Calculated properties

formula & symmetry & system & method & remark & result & measured \\
\hline
Ta$_5$Ni$_4$As$_4$ & No. 87 & - & r²SCAN & - & electronic DOS at the Fermi energy 0.39 per eV per atom & - \\
amorphous Ti71Zr29 oxide & - & - & r2SCAN+rVV10 & a learned potential made the glass; this method failed its lab check; its conductivities tend to be low & κ$_{AF}$ at 100 K 0.492 W/m·K; κ$_{AF}$ at 150 K 0.727 W/m·K; κ$_{AF}$ at 200 K 0.901 W/m·K; κ$_{AF}$ at 250 K 1.03 W/m·K; κ$_{AF}$ at 400 K 1.23 W/m·K; κ$_{AF}$ at 500 K 1.29 W/m·K & - \\
Nb$_2$Ta$_4$Mo$_3$ & No. 164 & in the Nb$_2$W$_4$Mo$_3$ lattice & HISS & - & DOS within ~0.2 eV of E$_F$ 0.732 states/eV per atom & - \\
Ba$_2$Zn$_2$In & No. 12 & - & r²SCAN & - & real part of the dielectric function at 633 nm 0.19; imaginary part of the relative permittivity at 633 nm 16 & - \\
CaSc$_2$S$_4$ & No. 62 & missing S atom, 4c site (0.47, 0.25, 0.28) & r2SCAN with HSE06 band edges & further charges may be stable & (2+/+) level relative to the valence band maximum 2.17 eV; (2+/+) level's depth below the conduction band minimum 0.10 eV & - \\
Be2Cu & Fd-3m & - & GGA-PBEsol & - & volume per atom 9 Å^3/atom & - \\
half-Heusler yttrium platinum antimonide & - & - & r²SCAN & - & mean longitudinal optical phonon energy 19 meV & - \\
LaNiGa$_2$ (001) & No. 65 & terminated by Ni$_2$Ga$_3$ over La$_2$Ga and, on the other side, terminated by La$_2$Ga over Ni$_2$Ga$_3$ & r²SCAN & - & average surface energy 1.28 J/m²; mean direction-averaged surface stress (tensile positive) 0.7 N/m & - \\
Ga2SiTe & I-42d & face: (0 0 1) & r2SCAN+rVV10 & - & γ_(001) for the most stable termination 0.68 J/m² & - \\
Sr$_5$InSi$_2$ & No. 140 & - & r²SCAN & - & principal EFG component V$_{zz}$ at the In site -12.2 ×10²¹ V/m²; asymmetry parameter of the electric field gradient at In 0.00; modulus of the indium nuclear quadrupole coupling e²Qq/h 229 MHz; highest pure quadrupole resonance frequency of indium 38.1 MHz; principal EFG component V$_{zz}$ at the Si site 2.75 ×10²¹ V/m²; asymmetry parameter of the electric field gradient at Si 0.57 & - \\
Pm$\bar{3}$m TiIr$_3$ (110)/C2/m Al$_2$O$_3$ (100) & - & - & r2SCAN+rVV10 & - & shortest nearest-neighbor distance across the interface 2.22 Å; dipole-induced potential shift at the interface 0.971 eV & - \\
In$_2$GeTe (110) & No. 122 & terminated by In over GeTe, from the bulk band edges & r2SCAN+rVV10 & - & surface electron affinity χ 4.6 eV & - \\
MnF$_2$ (manganous fluoride) & No. 205 & - & r2SCAN+U & - & vibrational Helmholtz free energy at 50 K 45 meV/atom; vibrational Helmholtz free energy at 100 K 42 meV/atom; vibrational Helmholtz free energy at 200 K 29 meV/atom; vibrational Helmholtz free energy at 298 K 7 meV/atom; vibrational Helmholtz free energy at 600 K -102 meV/atom; vibrational Helmholtz free energy at 1000 K -305 meV/atom & - \\
Ag$_2$GeS$_3$ & No. 36 & F on the S site, on the 8b lattice site at 0.16, 0.2, 0.39 & r2SCAN with HSE06 band edges & - & (+/-) level relative to the valence band maximum 1.26 eV; (+/-) level's depth below the conduction band minimum 0.38 eV & - \\
FeGeS$_2$ & No. 62 & - & r2SCAN+rVV10 & - & density ρ 3.80 g/cm3; formation energy ΔE$_{cp}$ relative to the most competing phases 52 meV/atom; E$_{coh}$ 4.16 eV per atom & - \\
SrLa$_2$SnO$_6$ & No. 146 & - & HSE & - & enthalpy of formation -2.9 eV per atom & - \\
Th(SO$_4$)(OH)$_2$ & No. 62 & - & r²SCAN & - & Fröhlich α (holes) 8.53; mean longitudinal optical phonon energy 57 meV & - \\
Ge$_3$As$_2$P & No. 12 & - & HSE & - & calculated E$_g$ 1.0 eV & - \\
CrGaSe$_3$ & No. 11 & collinear AFM, moments changing sign from one (010) plane to the next & r2SCAN+rVV10 & - & calculated minimum vertical band gap 1.168 eV & - \\
Cs2LiFe(CN)6 & Fm-3m & - & r²SCAN & - & asymmetry parameter of the electric field gradient at Fe 0.00; principal EFG component V$_{zz}$ at the C site -5.62 ×10²¹ V/m²; asymmetry parameter of the electric field gradient at C 0.00; principal EFG component V$_{zz}$ at the N site -8.14 ×10²¹ V/m²; asymmetry parameter of the electric field gradient at N 0.16; modulus of the nitrogen nuclear quadrupole coupling e²Qq/h 4.03 MHz & - \\
Ag2AuAl & I4/mmm & - & r²SCAN & - & enthalpy of formation -0.1 eV per atom & - \\
K$_3$YAc$_2$Te$_6$ & No. 12 & - & r2SCAN+rVV10 & - & enthalpy of formation -1.7 eV per atom & - \\
Mn$_3$Fe$_2$ & No. 166 & - & r²SCAN & - & imaginary part of the interband dielectric function at 3 eV 13; imaginary part of the interband dielectric function at 5 eV 6.6 & - \\
TeO$_2$ (tellurium(IV) oxide) & No. 154 & (01$\bar{1}$1) slab & r²SCAN & - & γ$_{surf}$ 0.5 J/m² & - \\
amorphous Sn68Ga14Al9In9 oxide & - & - & r2SCAN+rVV10 & a learned potential made the glass; this method failed its lab check; its conductivities tend to be low & Allen-Feldman thermal conductivity at 300 K 0.818 W/m·K; thermal diffusivity a (T = 300 K) 0.332 mm²/s & - \\
SrIr3Zn2 & P6/mmm & - & r²SCAN & - & magnetic polarization J 0.096 T; spin polarization at the Fermi level -59 % & - \\
ZnIrAsO$_6$ & No. 163 & - & HSE & - & largest magnitude of the magnetisation integrated over one Ir-centred atomic sphere 0.77 μB; largest magnitude of the magnetisation integrated over one O-centred atomic sphere 0.14 μB & - \\
MgCdSeS & No. 160 & mobile holes (h⁺) & HSE06 + SOC & - & Seebeck coefficient at 900 K and a carrier concentration of 1e+18 cm⁻³ 645 uV/K; Seebeck coefficient at 900 K and a carrier concentration of 1e+19 cm⁻³ 448 uV/K; Seebeck coefficient at 900 K and a carrier concentration of 1e+20 cm⁻³ 258 uV/K; Seebeck coefficient at 900 K and a carrier concentration of 1e+21 cm⁻³ 115 uV/K & - \\
W3Fe5 & P4/mmm & - & AM05+SOC & - & DOS within ~0.2 eV of E$_F$ 0.817 states/eV per atom; max. atomic spin moment m$_s$ 2.068 μB; largest single-atom μ$_{orb}$ (magnitude) 0.105 μB & - \\
Rh$_3$CuAl$_4$ & No. 123 & - & GGA-PBEsol & - & softest optical mode frequency at q = 0 (negative if unstable) 93.81 cm⁻¹ & - \\
BaCuSeF & No. 129 & - & r2SCAN+D4 & - & lattice constant a 4.205 Å; lattice parameter c 9.140 Å & a = 4.239, c = 9.122 Å \\
La$_8$FeSn$_2$ & No. 12 & - & r²SCAN & - & La 5d projected DOS at the Fermi level (states/eV per La atom) 0.83; La 4f projected DOS at the Fermi level (states/eV per La atom) 0.10; Fe 3d projected DOS at the Fermi level (states/eV per Fe atom) 0.59; Sn 5s projected DOS at the Fermi level (states/eV per Sn atom) 0.021; Sn 5p projected DOS at the Fermi level (states/eV per Sn atom) 0.17 & - \\